Computed values

crystal & space group & case & experiment & functional & result \\
\hline
silver nickel fluoride Ag2NiF8 & No. 14 & - & - & r²SCAN+U shifted to the HSE06 gap & calculated blueshift of the absorption onset from the bandgap 0.01 eV; photon energy at which the direct absorption coefficient reaches 10 μm⁻¹ 2.65 eV; direct absorption coefficient at 589 nm 0.00 per μm; maximum theoretical PV efficiency for a 0.5-micrometer-thick absorber (direct absorption only) 15.8 % \\
Mg-Rh-Al compound MgRhAl5 & No. 123 & - & - & r²SCAN & E_f -0.4 eV atom⁻¹ \\
scandium cobalt tin germanide ScCo4Sn2Ge4 & No. 121 & - & - & r²SCAN & N(EF) with SOC 0.44 per eV per atom \\
W-Mn compound W3Mn & No. 65 & - & - & PBEsol+SOC & density of electronic states g(E) within roughly 0.2 eV on either side of the Fermi level 0.662 states/eV per atom; maximum spin magnetic moment on a single atom 1.875 Bohr magnetons; maximum absolute site-resolved orbital moment m_orb 0.087 Bohr magnetons \\
Lu2CI2 & No. 164 & - & - & r²SCAN+rVV10 shifted to the HSE06 gap & calculated blueshift of the absorption onset from the bandgap 0.73 eV; photon energy at which the direct absorption coefficient reaches 10 μm⁻¹ 1.80 eV; direct absorption coefficient at 589 nm 20 per μm; maximum theoretical PV efficiency for a 0.5-micrometer-thick absorber (direct absorption only) 13.7 % \\
Cs2Li2GeO4 & No. 2 & (001) surface, terminated by Cs over O, from the bulk band edges & - & HSE & CBM depth below vacuum -1.4 eV \\
ferroelectric LiNbO3 & No. 161 & - & a = 5.148, c = 13.848 Å (powder XRD) & rev-vdW-DF2 & cell parameter a 5.149 angstrom; c-axis length 13.912 angstrom \\
ZnGaN2 & P-4m2 & - & - & BEEF-vdW & density of electronic states g(E) within roughly 0.4 eV on either side of the Fermi level 0.520 states/eV per atom; ω_max(Γ) of the simulation cell 611.8 cm-1 \\
lanthanum rhodium carbide La2RhC & No. 71 & - & - & MACE-MPA-0 (machine-learned potential) & min. optical phonon freq. at Γ (imag. as negative) 44.58 cm-1 \\
SnPtS2TeSe & No. 12 & uniaxially strained by +2.4% along [010] & - & r²SCAN+D3(BJ) & min. optical phonon freq. at Γ (imag. as negative) 68.90 cm-1 \\
Ti3InN (100) [Pm-3m]/GeTe (100) [Fm-3m] stack, fit 3 & - & - & - & r²SCAN+rVV10 & shortest distance across the interface 2.50 angstrom; interface dipole potential -0.554 eV \\
silver copper indium telluride AgCuIn2Te4 & No. 121 & - & - & r²SCAN+rVV10 & energy above the hull (EAH) 4 meV per atom; atomisation energy per atom 3.15 eV atom⁻¹; ρ_calc 6.00 g/cm3; SOC-corrected formation energy -0.318 eV atom⁻¹ \\